Simulation summary

Calculations on Ga$_{2}$CaSb$_{2}$O$_{7}$ (R32) with DFT (LDA) yield a min. optical phonon freq. at Γ (imag. as negative) of -98.70 cm-1.

With r2SCAN with the coupling to phonons, we obtain for RuScB$_{2}$ (Pnma) a linear specific heat coefficient at the r2SCAN level of 8.33 mJ/(mol K²).

With r2SCAN+U, we obtain for WSr$_{2}$K$_{3}$O$_{6}$ (P$\bar{1}$) a convex hull distance ΔE$_{hull}$ of 59 meV per atom and a ρ$_{calc}$ of 4.86 g/cc.

Calculations on Sn$_{3}$Sr$_{2}$O$_{8}$ (P6$_{3}$mc) with DFT (r2SCAN) yield a V/N of 15.5 A^3/atom.

With PET-OMAD-S (machine-learned potential), we obtain for dreyerite (VBiO$_{4}$) (+4.5% strain applied along the [001] axis) an energy relative to the unstrained structure of 16.18 meV per atom and an applied uniaxial stress (σ > 0 for tension) of 7.675 GPa.

Calculations on BiAu$_{5}$ (P2/m) with hybrid DFT (HSE06) (remark: doubtful: it relaxed to a cell whose proportions differ from the given one's by over 8%) yield a V/N of 19.5 A^3/atom.

Calculations on MoNbBa$_{2}$O$_{6}$ (I4$_{1}$/amd) (double counting: following, bands: pbesol, kelvin: 600) with PBEsol+DMFT at 600 K yield a magnetic-ion contribution to the states at the poorer edge of the DMFT gap (0 if there is no gap or a wide band sets it) of 27 %.

With DFT (PBEsol), we obtain for NbAs (I4$_{1}$md) ([100]–[001] shear strain: +1.8%) (remark: without LO-TO splitting) a maximum zone-center phonon frequency (no LO-TO splitting) of 274 cm-1. In the lab, unstrained NbAs (non-centrosymmetric body-centred tetragonal (NbAs type), I41md) shows a highest zone-centre phonon of 268.2 cm⁻¹ (single crystal, 300 K, polarized micro-Raman).